Computed values

At the r²SCAN level, Y4As2PS (space group P2/m) shows an energy above hull of 10 meV/atom, a cohesive energy of 5.56 eV/atom, a states at Fermi level of 0.20 per eV per atom, an unenhanced Sommerfeld coefficient of 3.84 mJ/(mol K²) and a density of 5.05 g/cm³. At the r²SCAN level, tetragonal Mn<sub>2</sub>Rh<sub>9</sub>Pd (space group P4/mmm) shows an energy above hull of 66 meV/atom, a cohesive energy of 5.08 eV/atom, a states at Fermi level of 1.20 per eV per atom, an unenhanced Sommerfeld coefficient of 33.8 mJ/(mol K²) and a density of 11.44 g/cm³. At the r²SCAN level, Nb3Fe8Ir (space group R3m) shows an energy above hull of 83 meV/atom, a cohesive energy of 5.39 eV/atom, a states at Fermi level of 0.92 per eV per atom, an unenhanced Sommerfeld coefficient of 26.0 mJ/(mol K²), a density of 9.55 g/cm³ and a formation energy with spin-orbit coupling of -0.081 eV/atom. At the r²SCAN level, monoclinic Rh<sub>2</sub>Pd<sub>2</sub>Pt<sub>3</sub> (space group C2/m) shows an energy above hull of 25 meV/atom, a cohesive energy of 5.17 eV/atom, a states at Fermi level of 1.28 per eV per atom, an unenhanced Sommerfeld coefficient of 21.07 mJ/(mol K²), a density of 16.08 g/cm³ and a formation energy with spin-orbit coupling of -0.013 eV/atom. At the r2SCAN+rVV10 level, rhombohedral K<sub>4</sub>PaPu<sub>3</sub>S<sub>8</sub> (space group R-3m) shows an energy above hull of 2 meV/atom, a cohesive energy of 4.82 eV/atom, a states at Fermi level of 0.64 per eV per atom, an unenhanced Sommerfeld coefficient of 24.2 mJ/(mol K²), a density of 5.32 g/cm³ and a formation energy with spin-orbit coupling of -1.911 eV/atom. When Ce3Sn7 (Cmmm) is measured, the Sommerfeld coefficient is 309 mJ/(mol K²) (Ce3Sn7 type, low-temperature value, magnetically ordered state). According to r²SCAN, Ce3Sn7 (space group Cmmm) has an energy above hull of 0.0 meV/atom, a cohesive energy of 4.10 eV/atom, a states at Fermi level of 0.58 per eV per atom, an unenhanced Sommerfeld coefficient of 13.7 mJ/(mol K²) and a density of 7.56 g/cm³. According to r²SCAN, tetragonal La<sub>2</sub>Pt<sub>4</sub>Sn<sub>3</sub>As (space group P-4m2) has an energy above hull of 109 meV/atom, a cohesive energy of 5.27 eV/atom, a states at Fermi level of 0.62 per eV per atom, an unenhanced Sommerfeld coefficient of 14.5 mJ/(mol K²), a density of 11.14 g/cm³ and a formation energy with spin-orbit coupling of -0.926 eV/atom. According to r²SCAN, monoclinic La<sub>4</sub>Mg<sub>3</sub>Ir<sub>2</sub> (space group P2/m) has an energy above hull of 35 meV/atom, a cohesive energy of 4.37 eV/atom, a states at Fermi level of 0.64 per eV per atom, an unenhanced Sommerfeld coefficient of 13.50 mJ/(mol K²), a density of 6.66 g/cm³ and a formation energy with spin-orbit coupling of -0.454 eV/atom. At the r²SCAN level, Co3Ir2Pt2 (space group C2/m) shows an energy above hull of 77 meV/atom, a cohesive energy of 5.70 eV/atom, a states at Fermi level of 0.86 per eV per atom, an unenhanced Sommerfeld coefficient of 14.21 mJ/(mol K²), a density of 16.91 g/cm³ and a formation energy with spin-orbit coupling of -0.015 eV/atom. At the r²SCAN level, tetragonal SrMgInGe<sub>2</sub> (space group I-4m2) shows an energy above hull of 31 meV/atom, a cohesive energy of 3.17 eV/atom, a states at Fermi level of 0.31 per eV per atom, an unenhanced Sommerfeld coefficient of 3.65 mJ/(mol K²) and a density of 5.11 g/cm³. According to r²SCAN, tetragonal LaPd<sub>2</sub>BiSb (space group P4/nmm) has an energy above hull of 20 meV/atom, a cohesive energy of 4.25 eV/atom, a states at Fermi level of 0.50 per eV per atom, an unenhanced Sommerfeld coefficient of 5.85 mJ/(mol K²), a density of 9.47 g/cm³ and a formation energy with spin-orbit coupling of -0.837 eV/atom. At the r²SCAN level, orthorhombic Ti<sub>5</sub>Ga<sub>2</sub>As<sub>2</sub> (space group Cmce) shows an energy above hull of 8 meV/atom, a cohesive energy of 4.67 eV/atom, a states at Fermi level of 0.61 per eV per atom, an unenhanced Sommerfeld coefficient of 12.87 mJ/(mol K²) and a density of 5.96 g/cm³. At the r²SCAN level, monoclinic Ca<sub>3</sub>Ga<sub>4</sub>Ge<sub>2</sub> (space group C2/m) shows an energy above hull of 4 meV/atom, a cohesive energy of 3.43 eV/atom, a states at Fermi level of 0.24 per eV per atom, an unenhanced Sommerfeld coefficient of 5.13 mJ/(mol K²) and a density of 4.47 g/cm³. At the r²SCAN level, tetragonal BaMg<sub>2</sub>RhIn (space group P4/mmm) shows an energy above hull of 66 meV/atom, a cohesive energy of 3.08 eV/atom, a states at Fermi level of 0.52 per eV per atom, an unenhanced Sommerfeld coefficient of 6.10 mJ/(mol K²) and a density of 4.97 g/cm³. According to r2SCAN+U, BaLa2Mn2O7 (space group I4/mmm) has an energy above hull of 2 meV/atom, a states at Fermi level of 0.08 per eV per atom, an unenhanced Sommerfeld coefficient of 2.3 mJ/(mol K²) and a density of 6.57 g/cm³. At the r²SCAN level, orthorhombic FePd<sub>4</sub>Cu (space group Cmmm) shows an energy above hull of 0.0 meV/atom, a cohesive energy of 4.32 eV/atom, a states at Fermi level of 0.49 per eV per atom, an unenhanced Sommerfeld coefficient of 6.96 mJ/(mol K²) and a density of 10.78 g/cm³. According to r²SCAN, tetragonal ordered IrIn<sub>0.5</sub>Ga<sub>0.5</sub> (space group P4/mmm) has an energy above hull of 34 meV/atom, a cohesive energy of 5.18 eV/atom, a states at Fermi level of 0.28 per eV per atom, an unenhanced Sommerfeld coefficient of 1.34 mJ/(mol K²), a density of 15.44 g/cm³ and a formation energy with spin-orbit coupling of -0.279 eV/atom. At the r²SCAN level, orthorhombic Nb<sub>2</sub>Rh<sub>3</sub>Ir<sub>3</sub> (space group Pmmm) shows an energy above hull of 3 meV/atom, a cohesive energy of 6.95 eV/atom, a states at Fermi level of 0.39 per eV per atom, an unenhanced Sommerfeld coefficient of 7.36 mJ/(mol K²), a density of 15.19 g/cm³ and a formation energy with spin-orbit coupling of -0.629 eV/atom. At the r²SCAN level, orthorhombic Y<sub>3</sub>Zn<sub>3</sub>Al<sub>8</sub> (space group Immm) shows an energy above hull of 55 meV/atom, a cohesive energy of 3.65 eV/atom, a states at Fermi level of 0.31 per eV per atom, an unenhanced Sommerfeld coefficient of 10.1 mJ/(mol K²) and a density of 4.30 g/cm³. According to r²SCAN, tetragonal LaIn<sub>5</sub>Al (space group P4/mmm) has an energy above hull of 54 meV/atom, a cohesive energy of 3.08 eV/atom, a states at Fermi level of 0.44 per eV per atom, an unenhanced Sommerfeld coefficient of 7.28 mJ/(mol K²) and a density of 6.67 g/cm³. At the r²SCAN level, monoclinic Ni<sub>2</sub>Pd<sub>4</sub>Cu<sub>3</sub> (space group C2/m) shows an energy above hull of 79 meV/atom, a cohesive energy of 4.16 eV/atom, a states at Fermi level of 0.60 per eV per atom, an unenhanced Sommerfeld coefficient of 12.69 mJ/(mol K²) and a density of 10.39 g/cm³. According to r²SCAN, tetragonal La<sub>4</sub>ScAg<sub>5</sub> (space group P4/mmm) has an energy above hull of 28 meV/atom, a cohesive energy of 3.65 eV/atom, a states at Fermi level of 0.85 per eV per atom, an unenhanced Sommerfeld coefficient of 20.1 mJ/(mol K²) and a density of 7.27 g/cm³. According to r²SCAN, orthorhombic SrPdZn<sub>2</sub>Al (space group Imm2) has an energy above hull of 61 meV/atom, a cohesive energy of 2.95 eV/atom, a states at Fermi level of 0.49 per eV per atom, an unenhanced Sommerfeld coefficient of 5.75 mJ/(mol K²) and a density of 5.79 g/cm³. According to r²SCAN, cubic SrPdH<sub>3</sub> (space group Pm-3m) has an energy above hull of 0.0 meV/atom, a cohesive energy of 3.16 eV/atom, a states at Fermi level of 0.13 per eV per atom, an unenhanced Sommerfeld coefficient of 1.50 mJ/(mol K²) and a density of 5.85 g/cm³. According to r²SCAN, monoclinic Hf<sub>4</sub>Ni<sub>2</sub>Al<sub>5</sub> (space group P2/m) has an energy above hull of 136 meV/atom, a cohesive energy of 5.25 eV/atom, a states at Fermi level of 0.40 per eV per atom, an unenhanced Sommerfeld coefficient of 10.4 mJ/(mol K²), a density of 8.44 g/cm³ and a formation energy with spin-orbit coupling of -0.464 eV/atom. At the r²SCAN level, orthorhombic Pt<sub>2</sub>Si<sub>3</sub> (space group Pnma) shows an energy above hull of 14 meV/atom, a cohesive energy of 5.61 eV/atom, a states at Fermi level of 0.19 per eV per atom, an unenhanced Sommerfeld coefficient of 2.30 mJ/(mol K²), a density of 9.83 g/cm³ and a formation energy with spin-orbit coupling of -0.524 eV/atom. At the r²SCAN level, rhombohedral BaY(BO<sub>3</sub>)<sub>2</sub> (space group R-3) shows an energy above hull of 107 meV/atom, a cohesive energy of 6.49 eV/atom, a states at Fermi level of 0.56 per eV per atom, an unenhanced Sommerfeld coefficient of 13.2 mJ/(mol K²) and a density of 3.98 g/cm³. At the r²SCAN level, monoclinic Ti<sub>8</sub>AlSb<sub>2</sub> (space group C2/m) shows an energy above hull of 71 meV/atom, a cohesive energy of 4.55 eV/atom, a states at Fermi level of 0.53 per eV per atom, an unenhanced Sommerfeld coefficient of 13.8 mJ/(mol K²), a density of 5.46 g/cm³ and a formation energy with spin-orbit coupling of -0.354 eV/atom. Experimentally, FeB4 (Pnnm) has a Sommerfeld coefficient of 10.2 mJ/(mol K²) (from the specific heat). According to r²SCAN, hexagonal FeB<sub>4</sub> (space group P6<sub>3</sub>/mmc) has an energy above hull of 52 meV/atom, a cohesive energy of 5.94 eV/atom, a states at Fermi level of 0.27 per eV per atom, an unenhanced Sommerfeld coefficient of 3.20 mJ/(mol K²) and a density of 4.60 g/cm³. At the r²SCAN level, orthorhombic YPd<sub>6</sub>Au<sub>6</sub> (space group Immm) shows an energy above hull of 72 meV/atom, a cohesive energy of 4.08 eV/atom, a states at Fermi level of 0.44 per eV per atom, an unenhanced Sommerfeld coefficient of 13.4 mJ/(mol K²), a density of 13.85 g/cm³ and a formation energy with spin-orbit coupling of -0.293 eV/atom. According to r²SCAN, Sc2ZrAgN (space group P4/mmm) has an energy above hull of 41 meV/atom, a cohesive energy of 5.23 eV/atom, a states at Fermi level of 0.77 per eV per atom, an unenhanced Sommerfeld coefficient of 9.05 mJ/(mol K²) and a density of 5.80 g/cm³. At the r2SCAN+rVV10 level, orthorhombic Ba<sub>6</sub>Ag<sub>2</sub>Zn (space group Fmmm) shows an energy above hull of 3 meV/atom, a cohesive energy of 2.53 eV/atom, a states at Fermi level of 0.97 per eV per atom, an unenhanced Sommerfeld coefficient of 20.61 mJ/(mol K²) and a density of 4.81 g/cm³.